1. BaGeN2 in Cmce: r²SCAN max. phonon frequency 882 cm-1, first moment of the normalized phonon density of states 330 cm-1, first-moment Debye temperature 632 K, width of the largest phonon bandgap 55 cm-1, zero-point vibrational energy 61.3 meV/atom, gravimetric heat capacity at constant volume (298 K) 0.328 J/(g K)
2. In2S3 in P61: r2SCAN+rVV10 max. phonon frequency 361 cm-1, highest longitudinal-optic mode frequency at the Brillouin zone centre 361 cm-1, first moment of the normalized phonon density of states 194 cm-1, first-moment Debye temperature 373 K, zero-point vibrational energy 36.2 meV/atom
3. Ca3MoO6 in R-3: r²SCAN max. phonon frequency 783 cm-1, first moment of the normalized phonon density of states 345 cm-1, first-moment Debye temperature 662 K, width of the largest phonon bandgap 32 cm-1, zero-point vibrational energy 64.2 meV/atom, gravimetric heat capacity at constant volume (298 K) 0.625 J/(g K)
4. ZnTeO4 in C2/c: r²SCAN max. phonon frequency 820 cm-1, first moment of the normalized phonon density of states 381 cm-1, first-moment Debye temperature 731 K, width of the largest phonon bandgap 37 cm-1, zero-point vibrational energy 70.8 meV/atom, gravimetric heat capacity at constant volume (298 K) 0.430 J/(g K)
5. AuGaS2 in R-3m: r²SCAN max. phonon frequency 441 cm-1, first moment of the normalized phonon density of states 202 cm-1, first-moment Debye temperature 387 K, width of the largest phonon bandgap 63 cm-1, zero-point vibrational energy 37.5 meV/atom, gravimetric heat capacity at constant volume (298 K) 0.272 J/(g K)
6. Ba2CrTaO6 in P63/mmc: r2SCAN+U max. phonon frequency 837 cm-1, first moment of the normalized phonon density of states 321 cm-1, first-moment Debye temperature 617 K, width of the largest phonon bandgap 56 cm-1, zero-point vibrational energy 59.8 meV/atom, gravimetric heat capacity at constant volume (298 K) 0.330 J/(g K)
7. Zr3Pt4Sb4 in I-42m: r²SCAN max. phonon frequency 232 cm-1, first moment of the normalized phonon density of states 145 cm-1, first-moment Debye temperature 277 K, width of the largest phonon bandgap 13 cm-1, zero-point vibrational energy 26.9 meV/atom, gravimetric heat capacity at constant volume (298 K) 0.170 J/(g K)
8. Ga2AlAsTe3 in Cm: r2SCAN+rVV10 max. phonon frequency 379 cm-1, highest longitudinal-optic mode frequency at the Brillouin zone centre 377 cm-1, first moment of the normalized phonon density of states 157 cm-1, first-moment Debye temperature 301 K, width of the largest phonon bandgap 24 cm-1, zero-point vibrational energy 29.2 meV/atom
9. A-type Sm2O3: r²SCAN max. phonon frequency 605 cm-1, highest longitudinal-optic mode frequency at the Brillouin zone centre 605 cm-1, first moment of the normalized phonon density of states 289 cm-1, first-moment Debye temperature 554 K, width of the largest phonon bandgap 0 cm-1, zero-point vibrational energy 53.7 meV/atom; vs measured: Sm2O3 (phase not stated): Debye temperature 426 K
10. SrZn2Ti2O7 in Imm2: r²SCAN max. phonon frequency 836 cm-1, highest longitudinal-optic mode frequency at the Brillouin zone centre 816 cm-1, first moment of the normalized phonon density of states 346 cm-1, first-moment Debye temperature 663 K, width of the largest phonon bandgap 0 cm-1, zero-point vibrational energy 64.3 meV/atom
11. Ni8Ge in I4/mmm: r²SCAN max. phonon frequency 297 cm-1, first moment of the normalized phonon density of states 202 cm-1, first-moment Debye temperature 387 K, width of the largest phonon bandgap 0 cm-1, zero-point vibrational energy 37.5 meV/atom, gravimetric heat capacity at constant volume (298 K) 0.381 J/(g K)
12. B2 AgZn: r²SCAN max. phonon frequency 182 cm-1, first moment of the normalized phonon density of states 112 cm-1, first-moment Debye temperature 215 K, width of the largest phonon bandgap 0 cm-1, zero-point vibrational energy 20.8 meV/atom, gravimetric heat capacity at constant volume (298 K) 0.280 J/(g K); vs measured: Debye temperature 217.1 K (polycrystal, calorimetric, adiabatic calorimetry)
13. Nb6Co7 mu phase: r²SCAN max. phonon frequency 321 cm-1, first moment of the normalized phonon density of states 183 cm-1, first-moment Debye temperature 350 K, width of the largest phonon bandgap 0 cm-1, zero-point vibrational energy 34.0 meV/atom, gravimetric heat capacity at constant volume (298 K) 0.312 J/(g K)
14. Mg2ScTaO6 in R3: r²SCAN max. phonon frequency 803 cm-1, highest longitudinal-optic mode frequency at the Brillouin zone centre 799 cm-1, first moment of the normalized phonon density of states 383 cm-1, first-moment Debye temperature 735 K, width of the largest phonon bandgap 92 cm-1, zero-point vibrational energy 71.3 meV/atom
15. HoAuSn in F-43m: r²SCAN (remark: may be too low, without LO-TO splitting) max. phonon frequency 159 cm-1
16. Sr5Al9 in R-3m: r²SCAN max. phonon frequency 329 cm-1, first moment of the normalized phonon density of states 170 cm-1, first-moment Debye temperature 327 K, width of the largest phonon bandgap 37 cm-1, zero-point vibrational energy 31.7 meV/atom, gravimetric heat capacity at constant volume (298 K) 0.481 J/(g K)
17. MnSeO4 in Cmcm: r2SCAN+U max. phonon frequency 945 cm-1, highest longitudinal-optic mode frequency at the Brillouin zone centre 945 cm-1, first moment of the normalized phonon density of states 381 cm-1, first-moment Debye temperature 731 K, width of the largest phonon bandgap 275 cm-1, zero-point vibrational energy 70.9 meV/atom
18. YSi3N5 in P212121: r²SCAN max. phonon frequency 1247 cm-1, highest longitudinal-optic mode frequency at the Brillouin zone centre 1247 cm-1, first moment of the normalized phonon density of states 547 cm-1, first-moment Debye temperature 1049 K, width of the largest phonon bandgap 69 cm-1, zero-point vibrational energy 101.7 meV/atom
19. Ba2CaTeO6 in Fm-3m: r²SCAN max. phonon frequency 746 cm-1, first moment of the normalized phonon density of states 310 cm-1, first-moment Debye temperature 596 K, width of the largest phonon bandgap 129 cm-1, zero-point vibrational energy 57.7 meV/atom, gravimetric heat capacity at constant volume (298 K) 0.372 J/(g K)
20. lacunar spinel AlMo4S8 in F-43m: r²SCAN max. phonon frequency 483 cm-1, highest longitudinal-optic mode frequency at the Brillouin zone centre 474 cm-1, first moment of the normalized phonon density of states 280 cm-1, first-moment Debye temperature 537 K, width of the largest phonon bandgap 38 cm-1, zero-point vibrational energy 52.1 meV/atom
21. Ta12O29 in C2/m: r²SCAN (remark: may be too low, without LO-TO splitting) max. phonon frequency 1038 cm-1
22. BaCeN2 in P63/mmc: r²SCAN max. phonon frequency 493 cm-1, first moment of the normalized phonon density of states 204 cm-1, first-moment Debye temperature 392 K, width of the largest phonon bandgap 0 cm-1, zero-point vibrational energy 38.0 meV/atom, gravimetric heat capacity at constant volume (298 K) 0.296 J/(g K)
23. Cs3ReO5 in Cmcm: r²SCAN max. phonon frequency 879 cm-1
24. Ba2AgO2F in R-3m: r²SCAN max. phonon frequency 585 cm-1, highest longitudinal-optic mode frequency at the Brillouin zone centre 585 cm-1, first moment of the normalized phonon density of states 193 cm-1, first-moment Debye temperature 371 K, width of the largest phonon bandgap 77 cm-1, zero-point vibrational energy 36.0 meV/atom
25. CaMgB14 in Imma: r²SCAN max. phonon frequency 1021 cm-1, first moment of the normalized phonon density of states 640 cm-1, first-moment Debye temperature 1227 K, width of the largest phonon bandgap 0 cm-1, zero-point vibrational energy 119.0 meV/atom, gravimetric heat capacity at constant volume (298 K) 0.912 J/(g K)
26. AuRhF6 in R-3: r²SCAN max. phonon frequency 556 cm-1, highest longitudinal-optic mode frequency at the Brillouin zone centre 556 cm-1, first moment of the normalized phonon density of states 275 cm-1, first-moment Debye temperature 527 K, width of the largest phonon bandgap 55 cm-1, zero-point vibrational energy 51.1 meV/atom
27. Nb6AlTe in Pm-3: r²SCAN max. phonon frequency 294 cm-1, first moment of the normalized phonon density of states 169 cm-1, first-moment Debye temperature 325 K, width of the largest phonon bandgap 57 cm-1, zero-point vibrational energy 31.5 meV/atom, gravimetric heat capacity at constant volume (298 K) 0.264 J/(g K)
28. stibnite Sb2S3 in Pnma: r2SCAN+rVV10 max. phonon frequency 345 cm-1, highest longitudinal-optic mode frequency at the Brillouin zone centre 345 cm-1, first moment of the normalized phonon density of states 170 cm-1, first-moment Debye temperature 326 K, width of the largest phonon bandgap 0 cm-1, zero-point vibrational energy 31.6 meV/atom; vs measured: Debye temperature 310 K (orthorhombic)
29. CdAs2O6 in P-31m: r²SCAN max. phonon frequency 777 cm-1, highest longitudinal-optic mode frequency at the Brillouin zone centre 773 cm-1, first moment of the normalized phonon density of states 428 cm-1, first-moment Debye temperature 820 K, width of the largest phonon bandgap 18 cm-1, zero-point vibrational energy 79.5 meV/atom
30. Ag2In2GeS6 in Cc: r²SCAN max. phonon frequency 437 cm-1, first moment of the normalized phonon density of states 186 cm-1, first-moment Debye temperature 357 K, width of the largest phonon bandgap 53 cm-1, zero-point vibrational energy 34.6 meV/atom, gravimetric heat capacity at constant volume (298 K) 0.353 J/(g K)
31. BaYAgSe2S in Cmcm: r2SCAN+rVV10 max. phonon frequency 286 cm-1, highest longitudinal-optic mode frequency at the Brillouin zone centre 279 cm-1, first moment of the normalized phonon density of states 135 cm-1, first-moment Debye temperature 258 K, width of the largest phonon bandgap 7 cm-1, zero-point vibrational energy 25.1 meV/atom
32. γ2-Mn5Al8: r²SCAN max. phonon frequency 421 cm-1, first moment of the normalized phonon density of states 235 cm-1, first-moment Debye temperature 452 K, width of the largest phonon bandgap 0 cm-1, zero-point vibrational energy 43.8 meV/atom, gravimetric heat capacity at constant volume (298 K) 0.588 J/(g K)